Mg5SeTe4 in I-4m2, -1% biaxial strain in the (001) plane; PET-OMAD-S (machine-learned potential); volume: 31.6 Å³ per atom
Ag$_{8}$SF$_{6}$ in R$\bar{3}$; PBEsol; volume: 15.5 Å³ per atom
Ca$_{2}$IClF$_{2}$ in P4mm; r²SCAN+rVV10; volume: 20.3 Å³ per atom
PaKRbCl$_{6}$ in P$\bar{3}$1c; r²SCAN+rVV10; volume: 35.3 Å³ per atom
Sc$_{2}$S$_{2}$IBr in Pmm2; r²SCAN+rVV10; volume: 27.4 Å³ per atom
Sr8RhPdAu2 in P2/m; r2SCAN; volume: 39.4 Å³ per atom
TiMo5 in Cmmm; r2SCAN; volume: 15.6 Å³ per atom
Ba$_{2}$Se$_{3}$ in C2/m; r²SCAN+rVV10; volume: 33.6 Å³ per atom
CaK$_{2}$I$_{4}$ in Pbam; r²SCAN+rVV10; volume: 41.9 Å³ per atom
tetragonal rutile SnO$_{2}$, ε$_{biax}$ = +3.6% in the (110) plane; PET-OMAD-S (machine-learned potential); volume: 12.9 Å³ per atom; vs experiment: unstrained SnO2 (P42/mnm): volume 11.91 Å³/atom (diffraction)
AgLu$_{2}$C in R$\bar{3}$m; r²SCAN+SOC; volume: 19.1 Å³ per atom
cotunnite (PbCl$_{2}$) in Pnma; PBE0; volume: 27.6 Å³ per atom; vs experiment: volume 25.91 Å³/atom (diffraction)
CsKReBr6 in F-43m; r2SCAN (remark: not the ground state); volume: 33.6 Å³ per atom
orthorhombic GeSe; optB86b-vdW; volume: 23.2 Å³ per atom; vs experiment: volume 22.57 Å³/atom (diffraction)
Sr$_{6}$SeTe$_{5}$ in C2/m; PBEsol; volume: 35.0 Å³ per atom
In$_{4}$As$_{2}$NP in Cm, uniaxially strained by +3% along [001]; HISS+SOC; volume: 23.8 Å³ per atom